{"compound": "Pt1 Se1", "space_group": "#131", "system": "at 300 K", "method": "r²SCAN", "cutoff frequency for 50% of the phonon heat transport [cm-1]": 45, "cutoff frequency for 90% of the phonon heat transport [cm-1]": 97}
{"compound": "Ce1 F8 Hg2", "space_group": "#121", "method": "r²SCAN", "ΔE to next CB [eV]": 0.00, "effective mass (holes) [m_0]": 4.0, "m_h* (DOS) [m_0]": 11, "N_V (300 K) [per cm³]": 9.3e+20, "E(VB) − E(VB−1) [eV]": 0.06}
{"compound": "CaN2", "space_group": "I4/mmm", "method": "r²SCAN", "pressure derivative of the highest mode frequency [cm-1/GPa]": 4.2, "Grüneisen parameter of the highest-frequency mode": 0.22, "minimum of −∂ln ω_i/∂ln V over modes with ω_i ≥ 50 cm-1": 0.22, "bulk modulus [GPa]": 82, "expt.": "bulk modulus 89 GPa (298 K, synchrotron powder XRD in a diamond-anvil cell)"}
{"compound": "orthorhombic PbBi2S4(001) covered by fcc Pt(100)", "method": "r²SCAN+rVV10", "remark": "this method failed a lab check: work of separation", "W_sep [J m-2]": 2.27}
{"compound": "Al8 C7 Hf1", "space_group": "#166", "method": "HSE", "computed E_g (direct) [eV]": 1.29, "computed energy gap including spin-orbit interaction [eV]": 0.53}
{"compound": "At1 Np1 O1", "space_group": "#129", "method": "r²SCAN+rVV10", "number of electrons in occupied 6d states per Np atom": 1.4, "occupied Np 6d band centre relative to the VBM [eV]": -4.82, "number of electrons in occupied 5f states per Np atom": 4.2, "occupied Np 5f band centre relative to the VBM [eV]": -0.39, "number of electrons in occupied 2p states per O atom": 4.7, "occupied O 2p band centre relative to the VBM [eV]": -5.24}
{"compound": "zinc-blende indium phosphide", "system": "O-Se pair (O(P)–Se(P))", "method": "HSE", "pair binding energy (Fermi level at the valence band maximum, > 0 is attractive) [eV]": -0.18, "pair binding energy (Fermi level in the middle of the gap, > 0 is attractive) [eV]": -0.18}
{"compound": "VPt3", "space_group": "Pm-3m", "system": "+3% biaxial strain in the (001) plane", "method": "MEAM (force field)", "energy relative to the unstrained structure [meV atom⁻¹]": 30.48, "mean in-plane stress (negative in compression) [GPa]": 13.76}
{"compound": "ReO2F3", "space_group": "P21/c", "method": "r²SCAN+rVV10", "√⟨u_a²⟩ of Re at 298 K [Å]": 0.121, "Re rms displacement from equilibrium along b, ⟨u_b²⟩^(1/2), at 298 K [Å]": 0.104, "rms vibrational amplitude of rhenium in the c direction at 298 K [Å]": 0.114, "√⟨u_a²⟩ of O at 298 K [Å]": 0.162, "O rms displacement from equilibrium along b, ⟨u_b²⟩^(1/2), at 298 K [Å]": 0.130, "rms vibrational amplitude of oxygen in the c direction at 298 K [Å]": 0.146}
{"compound": "LuAg(SO4)2", "space_group": "P21/m", "method": "HSE", "computed bandgap [eV]": 5.08}
{"compound": "O16 P4 Sn3 Sr1", "space_group": "#4", "method": "r²SCAN", "E_ST (electron) [eV]": 1.51, "electron polaron level below the CBM [eV]": 3.46, "Sn-centered electron polaron level depth [eV]": 3.46}
{"compound": "TaNbSi3C5", "space_group": "P3m1", "method": "HISS+SOC", "computed bandgap [eV]": 0.00}
{"compound": "Al1 Co1 F5", "space_group": "#71", "method": "HSE", "maximum local magnetic moment [μB]": 2.62, "magnetisation μ_0M [T]": 0.00, "energy of the lowest non-ferromagnetic order relative to the ferromagnetic state [meV per magnetic atom]": -2}
{"compound": "K2AlP2S7", "space_group": "C2/m", "method": "r²SCAN with spin–orbit coupling", "energy separation of the spin-split valence bands [meV]": 0.00, "linear-in-k valence-band spin-splitting parameter [eV Å]": 0.00, "spin-splitting energy ΔE (CB) [meV]": 0.00, "k-linear conduction-band spin-splitting coefficient [eV Å]": 0.00}
{"compound": "Ba1 Cl1 O2 Sb1", "space_group": "#63", "system": "vacant Ba site (Va(Ba)), in the growth that favours it most", "method": "r²SCAN with HSE06 band edges", "remark": "further charges may be stable", "defect formation energy of the 0 charge state for E_F at the valence band edge [eV]": 3.42, "defect formation energy of the -1 charge state for E_F at the valence band edge [eV]": 3.60, "defect formation energy of the -2 charge state for E_F at the valence band edge [eV]": 4.83}
{"compound": "CdZnIn4O8", "space_group": "C2/m", "system": "neutral Zn interstitial, 28-atom cell, from the pure elements", "method": "r²SCAN+D4", "defect formation energy [eV]": 1.96}
{"compound": "Ga1 Ni4 Sc5", "space_group": "#123", "method": "GGA-PBEsol", "remark": "doubtful", "average DOS within approximately ±0.2 eV of the Fermi level [states/eV per atom]": 0.648}
{"compound": "At2 Cs4 O1", "space_group": "#139", "method": "r²SCAN+rVV10", "energy above hull (E_hull) [meV atom⁻¹]": 39, "volumetric mass density [g/cm³]": 4.89, "E_form (SOC) [eV atom⁻¹]": -1.385}
{"compound": "Ge3 Ni1 Sr1", "space_group": "#107", "method": "r²SCAN", "average volume of strontium atoms by Bader partitioning [Å3]": 17.7, "average volume of nickel atoms by Bader partitioning [Å3]": 15.5, "average volume of germanium atoms by Bader partitioning [Å3]": 20.6}
{"compound": "Al3 In4 P4 Sb3", "space_group": "#160", "method": "r²SCAN", "remark": "without LO-TO splitting", "ω_max(Γ) [cm-1]": 437}
{"compound": "Co3Pt", "space_group": "Imm2", "method": "r²SCAN", "net magnetic moment μ [μ_B/atom]": 1.51}
{"compound": "Ni5Pt", "space_group": "P-62m", "method": "r²SCAN with spin–orbit coupling", "magnetic anisotropy energy density [MJ/m³]": -7.38, "anisotropy energy E_ani [meV per magnetic atom]": -0.63, "spin part of the magnetisation [T]": 0.70}
{"compound": "Cr2 Ni9 Sn1", "space_group": "#123", "method": "r²SCAN", "G [GPa]": 86.1, "modulus of elasticity in tension [GPa]": 225, "Poisson's ratio ν": 0.30, "volumetric mass density [g/cm³]": 9.03, "bulk modulus of elasticity [GPa]": 191, "A_U": 1.3}
{"compound": "Ba1 Ga1 Mg2", "space_group": "#129", "method": "r²SCAN", "mean Bader effective charge Q_B of Ba [e]": 1.07, "mean Bader effective charge Q_B of Mg [e]": 0.71, "mean Bader effective charge Q_B of Ga [e]": -2.49}